{"compound": "hexagonal Al1 Au1 N2 Zr4", "space_group": "P-6m2", "method": "PBEsol", "elastic constant C33 [GPa]": 276.0, "elastic constant C44 [GPa]": 68.30, "Poisson's ratio (Hill average)": 0.298, "longitudinal speed of sound in a polycrystal [km/s]": 5.713, "transverse speed of sound in a polycrystal [km/s]": 3.062, "elastic Debye temperature [K]": 403.4}
{"compound": "tetragonal Ag8 Hf1 Sc1", "space_group": "P4/m", "method": "PBEsol", "elastic constant C33 [GPa]": 152.3, "elastic constant C44 [GPa]": 76.85, "Poisson's ratio (Hill average)": 0.334, "longitudinal speed of sound in a polycrystal [km/s]": 4.198, "transverse speed of sound in a polycrystal [km/s]": 2.099, "elastic Debye temperature [K]": 271.7}
{"compound": "Mg3CuAl3Ge2", "space_group": "P-62m", "method": "PBEsol", "elastic constant C33 [GPa]": 141.1, "elastic constant C44 [GPa]": 37.58, "Poisson's ratio (Hill average)": 0.255, "longitudinal speed of sound in a polycrystal [km/s]": 5.839, "transverse speed of sound in a polycrystal [km/s]": 3.350, "elastic Debye temperature [K]": 428.9}
{"compound": "tetragonal Ca1 Co1 Fe1 P2", "space_group": "I-4m2", "method": "HSE06", "elastic constant C33 [GPa]": 150.4, "elastic constant C44 [GPa]": 126.3, "Poisson's ratio (Hill average)": 0.162, "longitudinal speed of sound in a polycrystal [km/s]": 7.321, "transverse speed of sound in a polycrystal [km/s]": 4.651, "elastic Debye temperature [K]": 638.3}
{"compound": "tetragonal Al5 Ta1 Ti4", "space_group": "P4/mmm", "method": "PBEsol", "elastic constant C33 [GPa]": 186.2, "elastic constant C44 [GPa]": 120.4, "Poisson's ratio (Hill average)": 0.261, "longitudinal speed of sound in a polycrystal [km/s]": 6.548, "transverse speed of sound in a polycrystal [km/s]": 3.722, "elastic Debye temperature [K]": 489.9}
{"compound": "C14 Laves phase TiCr2", "method": "BEEF-vdW", "elastic constant C33 [GPa]": 290, "elastic constant C44 [GPa]": 56.3, "elastic constant C66 [GPa]": 86.2}
{"compound": "B6O", "space_group": "R-3m", "method": "vdW-DF3-opt2", "elastic constant C33 [GPa]": 462, "elastic constant C44 [GPa]": 176, "elastic constant C66 [GPa]": 230}
{"compound": "matlockite-type BaClF", "space_group": "P4/nmm", "method": "HSE06+D3", "elastic constant C33 [GPa]": 70.6, "elastic constant C44 [GPa]": 21.4, "elastic constant C66 [GPa]": 26.3, "measured": "C33 65.6 GPa (sound velocities), C44 20.4 GPa (sound velocities), C66 23.8 GPa (sound velocities)"}
{"compound": "CaTiSiO5", "space_group": "C2/c", "method": "optB86b-vdW", "elastic constant C33 [GPa]": 243, "elastic constant C44 [GPa]": 48.7, "elastic constant C66 [GPa]": 63.2}
{"compound": "hexagonal Al1 Si1 Ti1", "space_group": "P-62m", "method": "PBEsol", "elastic constant C33 [GPa]": 185.9, "elastic constant C44 [GPa]": 62.98, "Poisson's ratio (Hill average)": 0.345, "longitudinal speed of sound in a polycrystal [km/s]": 7.091, "transverse speed of sound in a polycrystal [km/s]": 3.451, "elastic Debye temperature [K]": 470.2}
{"compound": "hexagonal Nb4 Zn3", "space_group": "P6/mmm", "method": "LDA", "elastic constant C33 [GPa]": 361.4, "elastic constant C44 [GPa]": 88.54, "Poisson's ratio (Hill average)": 0.267, "longitudinal speed of sound in a polycrystal [km/s]": 6.127, "transverse speed of sound in a polycrystal [km/s]": 3.454, "elastic Debye temperature [K]": 460.0}
{"compound": "tetragonal Al2 La1 Mg1", "space_group": "P4/mmm", "method": "optPBE-vdW", "elastic constant C33 [GPa]": 101.6, "elastic constant C44 [GPa]": 45.36, "Poisson's ratio (Hill average)": 0.199, "longitudinal speed of sound in a polycrystal [km/s]": 5.223, "transverse speed of sound in a polycrystal [km/s]": 3.201, "elastic Debye temperature [K]": 364.3}